DFT results

compound; symmetry; system; theory; remark; result; observed
Cu2CdGeSe2S2; No. 5; -; AMSET without the carriers' screening of phonons (r²SCAN's bands fitted to HSE06's, with spin-orbit coupling); -; "mobility of holes at 600 K by AMSET 31 cm²/(V s); peak power factor with holes at 600 K by AMSET 28.1 μW/(cm K²); Seebeck coefficient with 10¹⁹ holes per cm³ at 600 K by AMSET 431 μV/K; peak figure of merit with holes at 600 K for an assumed lattice 0.82; mobility of holes at 600 K by AMSET along the second-best axis 30 cm²/(V s); rate at which polar phonons scatter holes in the pure crystal at 600 K 79.7 per ps"; -
AgAuZn6; P-6m2; -; DFT (r2SCAN); -; volume 14.8 Å³/atom; -
AuRh(SO4)2; No. 12; -; DFT (r2SCAN); -; density 4.89 g/cm³; -
PtAgCu6; No. 123; -; r²SCAN+rVV10; -; formation energy -0.04 eV/atom; -
V2CrFe; No. 123; -; DFT (r2SCAN); -; "electrons per atom (filled shells, V 3d) 3.9; band centre from the Fermi level (filled shells, V 3d) -2.07 eV; electrons per atom (filled shells, Cr 3d) 5.2; band centre from the Fermi level (filled shells, Cr 3d) -1.95 eV; electrons per atom (filled shells, Fe 3d) 6.7; band centre from the Fermi level (filled shells, Fe 3d) -2.91 eV"; -
ScNiAs; No. 216; fixed ScPdAs cell; EV93; -; net magnetic moment 0.00 μB/atom; -
HgCd3Te4; No. 215; -; r²SCAN+rVV10; -; "elastic constant (C11) 53.2 GPa; elastic constant (C12) 37.6 GPa; elastic constant (C44) 19.5 GPa"; -
Cs3Bi2Br9; P-3m1; on the r2SCAN+rVV10 structure; B3LYP; -; theoretical least direct gap 3.56 eV; optical gap 2.6 eV (trigonal layered perovskite derivative, powder, UV-vis diffuse reflectance)
Zn2MoO4(TeO3); No. 4; Al_Zn center, 2a site at (0.02, 0, 0.26); DD-RSH-CAM; -; "transition level above valence band (+1/0) 4.77 eV; transition level below conduction band (+1/0) 1.39 eV; transition level above valence band (0/-1) 5.68 eV; transition level below conduction band (0/-1) 0.49 eV"; -
MnCo2Pd; No. 99; under an applied pressure of 6 GPa; PET-OMat-S (machine-learned potential); without LO-TO splitting; highest zone-center phonon frequency 269 cm-1; -
CrAs; Pnma; -; OFR2; -; formation energy -0.29 eV/atom; -
Sn6SiC; No. 156; under biaxial strain of +0.75% in the (0001) plane; hybrid DFT (HSE06); -; "density of states within about 0.2 eV of the Fermi level 0.185 states/eV per atom; energy relative to the unstrained cell 1.074 meV/atom; mean in-plane stress, positive in tension 0.795 GPa"; -
Zr0.95Ti0.05O2; No. 14; random substitutional alloy; hybrid DFT (HSE06); -; theoretical band gap 4.63 eV; -
Mg2SbSe; No. 166; -; DFT (r2SCAN); -; "states at the Fermi level per eV per atom of its element (Sb 5s) 0.012; states at the Fermi level per eV per atom of its element (Sb 5p) 0.93; states at the Fermi level per eV per atom of its element (Se 4p) 0.019"; -
LuNpO3; No. 62; -; r²SCAN+U; -; sizes of spin moments (with spin-orbit coupling, Np) 3.23 μB; -
Im-3m Ta(110)/Im-3m K(110) stack; -; -; r²SCAN+rVV10; -; "work of separation 1.12 J/m²; shortest distance across 3.35 Å; contact potential 2.57 eV"; -
Ga4BAs5; No. 160; +0.5% [11-20] uniaxial strain; PBE0; -; volume 21.1 Å³/atom; -
RhAu3Zn7; No. 63; -; DFT (r2SCAN); -; "interband ε2 (0.5 eV) 155; interband ε2 (0.75 eV) 70; interband ε2 (1 eV) 38; interband ε2 (1.25 eV) 27; interband ε2 (1.5 eV) 21; interband ε2 (2 eV) 14"; -
Ni5O8; C2/m; (100) surface, 4.5 Å film; r²SCAN+rVV10; not the ground state; largest spin moment on one atom 1.438 μB; -
ZrNi2Ge3; No. 139; -; DFT (r2SCAN); -; "reflectance (450 nm) 55 %; reflectance (550 nm) 53 %; reflectance (633 nm) 56 %; reflectance (650 nm) 57 %"; -
Ag2GaAlO4; No. 82; p-type transport; r²SCAN with spin–orbit coupling; The undoped crystal's own electrons and holes change the coefficient by 10 μV/K or more up to 10¹⁸ per cm³ at 600 K and up to 10¹⁹ at 900 K, and the second set's often at heavier doping and lower temperature too. Those values, of which some even have their sign reversed, hang on the gap, and on giving electrons and holes the same relaxation time. r2SCAN usually makes a gap too narrow. HSE06 gives these bands a gap of 1.95 eV; "Seebeck coefficient at 300 K (doping 1e+18 per cm³) 775 μV/K; Seebeck coefficient at 300 K (doping 1e+19 per cm³) 576 μV/K; Seebeck coefficient at 300 K (doping 1e+20 per cm³) 378 μV/K; Seebeck coefficient at 300 K (doping 1e+21 per cm³) 184 μV/K"; -
MoFe2Pt9; No. 123; -; DFT (r2SCAN); -; "sizes of spin moments (with spin-orbit coupling, Mo) 0.59 μB; sizes of spin moments (with spin-orbit coupling, Fe) 3.57 μB; net spin moment (with spin-orbit coupling) 0.67 μB per formula unit"; -
Fr2NaInF6(110) slab; No. 225; 9.5-Å-thick slab; DFT-PBEsol; -; surface energy 0.33 J/m2; -
NaBBr4; No. 63; -; DFT-PBEsol; -; hole mass (harmonic mean over directions) 2.180 m_e; -